First-principles data

| compound | symmetry | case | theory | remark | mean atomic volume [Å^3/atom] | lab value |
|---|---|---|---|---|---|---|
| Ca3Y3Pt4 | Amm2, #38 | - | DFT-r2SCAN | - | 24.0 | - |
| Cd3ZnS3Te | P3m1, #156 | -1% uniaxial strain along [11-20] | SevenNet-0+D3(BJ) (machine-learned potential) | - | 25.7 | - |
| Rb6HgBr8 | R-3, #148 | - | r2SCAN+rVV10 | - | 36.8 | - |
| CaIn2Sb2 | R-3m | - | r2SCAN+rVV10 | - | 31.8 | - |
| TaPdSi | Pnma | - | DFT-r2SCAN | - | 14.9 | - |
| C17H15NO3 | P-1 | - | r2SCAN+rVV10 | - | 9.2 | - |
| AcScSeO6 | P312, #149 | - | DFT-r2SCAN | - | 13.8 | - |
| Be3Bi2P4 | P1, #1 | - | r2SCAN+rVV10 | - | 19.9 | - |
| Mg2Co2Ga3 | C2/m | +2% biaxial strain in the (001) plane | DFT-r2SCAN | - | 15.5 | - |
| BaMgIn | C2/m, #12 | - | DFT-r2SCAN | - | 33.8 | - |
| C14H9I | Pnma | at 6 GPa | HSE06+D3(BJ) | doubtful: the cell isn't fully relaxed | 8.9 | C14H9I (Pnma) at ambient pressure: volume = 11.48 Å³/atom (293 K, diffraction) |
| LiTbTe2 | P-3m1 | - | r2SCAN+rVV10 | - | 28.3 | - |
| V6Mo3ZnSn2 | Immm, #71 | - | MACE-MPA-0 (machine-learned potential) | - | 15.0 | - |
| half-Heusler HfRhSb | - | - | DFT-PBEsol | - | 20.1 | - |
| Ta5Si8 | P4/mbm, #127 | - | DFT-r2SCAN | - | 15.7 | - |
| Cu9Ga4 | P-43m | - | DFT-r2SCAN | - | 12.4 | - |
| CaPb4TeSe4 | I4/m, #87 | - | DFT-PBEsol | - | 29.0 | - |
| Na3CuO2 | P4_2/mnm, #136 | - | DFT-r2SCAN | - | 16.6 | - |
| Al3B3As4Sb2 | P3m1 | +0.75% biaxial strain in the (0001) plane | DFT-PBEsol | doubtful: the k-mesh, or the interpolation on it, may be too coarse | 19.8 | - |
| BaCu2Bi4 | Cmmm, #65 | -1.6% biaxial strain in the (010) plane | rev-vdW-DF2 | - | 27.8 | - |
| GdPd2Si2 | I4/mmm, #139 | - | DFT-r2SCAN | - | 17.2 | - |
| CsInPo2 | I4/mcm, #140 | - | r2SCAN+rVV10 | - | 41.1 | - |
| AlTiO3 | P1, #1 | - | r2SCAN+U | - | 9.6 | - |
| ZrNbZn6 | P4/mmm, #123 | - | DFT-r2SCAN | - | 15.6 | - |
| Mg2Ga2O5 | R3m, #160 | - | DFT-r2SCAN | - | 10.9 | - |
| Y2RuZn | Fm-3m | - | DFT-r2SCAN | - | 20.8 | - |
| IrGe | P2_13, #198 | - | MACE-MPA-0 (machine-learned potential) | - | 14.7 | IrGe (Pnma): volume = 15.37 Å³/atom (diffraction) |
| RbMnFeCl5 | C2/c, #15 | - | r2SCAN+U+rVV10 | - | 26.7 | - |
| TlBr2 | Pnna, #52 | - | optB86b-vdW | - | 35.6 | volume = 36.14 Å³/atom (diffraction) |
| KRbH2F4 | I422, #97 | - | DFT-PBEsol | - | 14.4 | - |
| C14H12F2MgO6 | P2_1/c, #14 | - | r2SCAN+rVV10 | - | 9.8 | - |
| ScPb2TaO6 | P4/mmm, #123 | at 4 GPa | DFT-r2SCAN | - | 13.2 | - |